Calculated properties

CaScAu4 (P4/mmm, #123) / r2SCAN / shear modulus G: 36.1 GPa / E-modulus: 96.5 GPa / Poisson's ratio ν: 0.34 / mass density: 12.3 g/cm^3 / bulk modulus: 97.4 GPa / universal anisotropy index A^U: 0.98
AlN(10-10) grown on Rb2HgO2(101) / r2SCAN+rVV10 with HSE06 band edges / band offset VBM(AlN) − VBM(Rb2HgO2): -0.301 eV / band offset CBM(AlN) − CBM(Rb2HgO2): 1.95 eV
Y2MgIn9 (P4/mmm, #123) / r2SCAN / occupation n_4d per Y atom: 2.3 / Y 4d-band center vs. E_F (occupied states): -2.26 eV / occupation n_5s per In atom: 1.2 / In 5s-band center vs. E_F (occupied states): -5.37 eV / occupation n_5p per In atom: 2.0 / In 5p-band center vs. E_F (occupied states): -3.28 eV
zinc-blende GaP (F-43m, #216) / HSEsol / average volume per atom: 19.9 Å³/atom; vs experiment: volume 20.24 Å³/atom (diffraction)
ordered Cd0.25Zn0.75Se (P-4m2, #115), F substitutional on Se, Wyckoff position 2g (0, 0.5, 0.14), chemical potential limit giving the lowest defect formation energy / r2SCAN+rVV10 with HSE06 band edges (remark: further charges may be stable) / E_form at the VBM (q = +1): 0.10 eV / E_form at the VBM (q = 0): 1.52 eV / E_form at the VBM (q = -1): 2.79 eV
Sr2AgGa (R3m, #160) / PBEsol / average volume per atom: 34.4 Å³/atom
NiFe2O4 (Ima2, #46) / r2SCAN+U / K_0: 190 GPa; vs experiment: NiFe2O4 (Fd-3m): bulk modulus 187.7 GPa (polycrystal, 298 K, adiabatic)
CuAlTeS (Cc, #9), Al vacancy / HSE06 (remark: further charges may be stable) / charge-state transition level (−/2−) referenced to the VBM: 0.75 eV / charge-state transition level (−/2−) under the CBM: 1.73 eV / charge-state transition level (2−/3−) referenced to the VBM: 1.52 eV / charge-state transition level (2−/3−) under the CBM: 0.96 eV
NiPtAg4Cu10 (Pm, #6), ε_[001] = -3%, uniaxial / r2SCAN / density of states within about 0.4 eV of the Fermi energy: 0.373 states/eV per atom / E(ε) − E(0): 6.719 meV per atom / tension-positive uniaxial stress: -5.395 GPa
Ge5Te6 (R-3, #148) / r2SCAN / mass density: 5.46 g/cm^3 / E_hull (compound itself excluded from the hull): 52 meV per atom / crystal binding energy relative to isolated atoms: 3.01 eV atom⁻¹
Cu2CdSiSeS3 (Cm, #8), S vacancy, Wyckoff position 2a (0.89, 0, 0.74) / r2SCAN with HSE06 band edges / charge-state transition level (2+/0) referenced to the VBM: 0.40 eV / charge-state transition level (2+/0) under the CBM: 1.69 eV / charge-state transition level (0/−) referenced to the VBM: 2.03 eV / charge-state transition level (0/−) under the CBM: 0.06 eV
SrMgAg2Zn2 (P-3m1, #164) / PBEsol / calculated bandgap: 0.00 eV
SrTe2O7 (P2/c, #13) / HSE06 / calculated E_g (direct): 3.53 eV
MnHfF6 (R-3, #148) / AM05 (remark: doubtful) / average electron effective mass: 2.33 m0
Ti2PtCuAl2 (P-6m2, #187), ε_[1-100] = -2.4%, uniaxial / r2SCAN / average volume per atom: 14.8 Å³/atom
CsPdHBr6 (P-1, #2) / HSE06 / calculated E_g (direct): 1.51 eV / calculated SOC-corrected band gap: 1.33 eV